Experimentally, unstrained C (Fd-3m) has a volume of 5.67 Å³/atom (283 K, diffraction). cubic diamond (carbon) ([111] axis strained uniaxially by -1.2%) was studied in PBEsol, where its atomic volume equals 6 Å3/atom.

Within HSE06, Ge3Si (Pmc21) is found to have an atomic volume of 22 Å3/atom.

tetragonal RaAg2F8 (I-4) was studied in r2SCAN, where its atomic volume equals 16 Å3/atom.

Within PBEsol, orthorhombic CaCo2SiSb (Fmm2) is found to have an atomic volume of 17 Å3/atom.

Within r2SCAN, rhombohedral Ca3Ni8Cu (R-3m) is found to have an atomic volume of 14 Å3/atom.

A configurationally random alloy of ZnSn0.75Ge0.25P2 (I-42d) was studied in r2SCAN, where its atomic volume equals 22 Å3/atom.

Within r2SCAN, SrAuGa2Al (Imm2) is found to have an atomic volume of 21 Å3/atom.

Within r2SCAN, tetragonal Li2TaNbRu2Ge2 (P-4m2) is found to have an atomic volume of 14 Å3/atom.